Calculated properties

Compound; Space group; System; Functional; Remark; Result; lab value
m-ZrO2; -; nearest-neighbor Nb(Zr)–C(O) pair; hybrid DFT (HSE06); "C_O–Nb_Zr(+7) may not be converged; the host may rearrange around C_O–Nb_Zr(+5); C_O–Nb_Zr(+5) may not be converged"; "(5+/7+) defect level above the top of the valence band 2.27 eV; (5+/7+) defect level below the bottom of the conduction band 2.94 eV"; -
La2Pt3Al4Si; P-4m2, No. 115; -; DFT (r2SCAN); -; "ε2 at 3 eV excluding the intraband (Drude) term 10; ε2 at 5 eV excluding the intraband (Drude) term 8.2"; -
NaPb2NpBr8; P2/m; -; hybrid DFT (HSE06); -; calculated minimum direct band gap 3.34 eV; -
Cu3SbSe4; I-42m; -1% uniaxial strain along [001]; hybrid DFT (HSE06); -; DOS within ~0.2 eV of EF 0.060 states/eV per atom; -
VWMo; Amm2; -; DFT (r2SCAN); -; "unscreened free-carrier plasma energy ħω_p 6.26 eV; minimum unscreened plasma energy over polarizations 5.91 eV; lowest plasmon energy ħω_pl 10.92 eV; localized surface plasmon resonance quality factor −ε1/ε2 at 633 nm 0.05; absorptance averaged over the solar spectrum in the opaque limit 35 %; luminous transmittance of a 10 nm thick film 17 %"; -
SrPd3Ge2; Imma, No. 74; -; DFT (r2SCAN); -; "nearest-neighbour bond length d(Pd–Ge) 2.52 Å; nearest-neighbour bond length d(Sr–Pd) 3.25 Å"; -
o-SiP2; Pbam, No. 55; point defect H(i); r2SCAN+rVV10 with HSE06 band edges; -; "no-phonon line energy for hole trapping by the defect in charge state -1 1.29 eV; dFC (hole capture, initial charge state -1) 0.28 eV; average phonon energy for hole capture in charge state -1 58 meV; HR factor S, lower limit (h⁺ capture, charge state -1) 4.7; classical activation energy for non-radiative capture of a hole by the defect with charge -1 0.93 eV; luminescence peak if a centre of charge -1 captures a hole radiatively 1.01 eV"; -
tetragonal AgGaS2; -; mobile holes (h⁺); HSE06 + SOC; -; "maximum power factor divided by relaxation time at 300 K 16 ×10¹⁰ W/(m K² s); maximum power factor divided by relaxation time at 600 K 38 ×10¹⁰ W/(m K² s); maximum power factor divided by relaxation time at 900 K 51 ×10¹⁰ W/(m K² s)"; -
BaSrMgTe3; Pnma, No. 62; at T = 600 K; r2SCAN+rVV10; -; "frequency at 50% cumulative lattice thermal conductivity 33 cm⁻¹; frequency at 90% cumulative lattice thermal conductivity 87 cm⁻¹"; -
ScTi4Se8; C2, No. 5; -; a learned potential, Reuss's bound at 300 K, on a structure that the potential relaxed and DFT didn't; -; bulk modulus in the Reuss approximation at 300 K computed with a machine-learned force field 56.2 GPa; -
D022 VAl3; I4/mmm; -; DFT (r2SCAN); -; "centroid of the phonon DOS 285 cm⁻¹; ΘD from the first moment of the phonon DOS 547 K; width of the widest forbidden frequency range between phonon bands 0 cm⁻¹; ZPE 53.0 meV per atom; specific heat at constant volume at 298 K 0.643 J/g·K"; -
Sr2PN3; Cmce, No. 64; at T = 600 K; DFT (r2SCAN); -; "50% quantile of the κL-weighted phonon frequency distribution for a 100 nm grain size 78 cm⁻¹; 90% quantile of the κL-weighted phonon frequency distribution for a 100 nm grain size 476 cm⁻¹"; -
Ta2CoRh; P4/mmm, No. 123; -; DFT (r2SCAN); -; worst-axis resistivity scaling figure of merit ρ0 × λ 18.6 ×10⁻¹⁶ Ω m²; -
tetragonal perovskite RbTaO3; P4mm, No. 99; -; DFT (r2SCAN); -; cell volume per atom 13.3 Å3/atom; RbTaO3 (C2/m): volume 16.53 Å³/atom (diffraction)
YMoPb; P4/nmm, No. 129; -; r2SCAN+rVV10; -; cell volume per atom 22.9 Å3/atom; -
Na2O2·8H2O; C2/c, No. 15; -; r2SCAN+rVV10; -; "electric field gradient Vzz at Na 0.54 ×10²¹ V/m²; Na quadrupolar asymmetry parameter ηQ 0.48; absolute value of eQV_zz/h at the sodium nucleus 1.35 MHz; highest NQR transition frequency for Na 0.701 MHz"; -
Ga0.375Al0.625Sb/InAs grown on InAs(001); -; -; HSE06 + SOC; -; "band offset CBM(InAs) − CBM(Al0.625Ga0.375Sb) -1.374 eV; band offset VBM(Al0.625Ga0.375Sb) − VBM(InAs) 0.392 eV; calculated band gap of Ga0.375Al0.625Sb 1.282 eV; calculated band gap of InAs 0.300 eV"; -
SrNdCo3; Cmc2_1, No. 36; -; DFT (r2SCAN); 4f moments left out; "maximum local magnetic moment 1.66 μ_B; μ_0M_s 0.00 T; magnitude of the spin polarisation P at the Fermi energy 0.00 %; energy change from FM to the most stable non-FM ordering -40.2 meV per magnetic atom"; -
Re4Al3; R-3; (3-2-12) surface; DFT (r2SCAN); -; E_surf 2.05 J m-2; -
Cu2ZnSnSeTe3; Cm; +2% biaxial strain in the (001) plane; DFT (r2SCAN); -; lowest ω_opt(Γ) (< 0 if imaginary) 54.20 cm⁻¹; -
YPt2Zn; Pnma, No. 62; -; DFT (r2SCAN); -; "ε2 at 0.5 eV excluding the intraband (Drude) term 72; ε2 at 0.75 eV excluding the intraband (Drude) term 36; ε2 at 1 eV excluding the intraband (Drude) term 25; ε2 at 1.25 eV excluding the intraband (Drude) term 21; ε2 at 1.5 eV excluding the intraband (Drude) term 19; ε2 at 2 eV excluding the intraband (Drude) term 21"; -
ordered SnTe0.5Se0.5(0001) slab; R3m, No. 160; top layer Sn, then Se; r2SCAN+rVV10; -; E_vac − EF 3.47 eV; -
ordered Ta0.6Nb0.4; R-3m, No. 166; -; RPA@r2SCAN; -; formation energy 0.00 eV per atom; -
Sr8Cu3In4N5; Immm; -; DFT (r2SCAN); metallic, and in good metals electrons carry most of the heat; "B/G 1.83; longitudinal sound velocity 4.20 km s⁻¹; transverse acoustic velocity 2.36 km s⁻¹; average acoustic velocity 2.63 km s⁻¹; Debye temperature 277 K; minimal lattice thermal conductivity (k_min) 0.62 W m-1 K-1"; -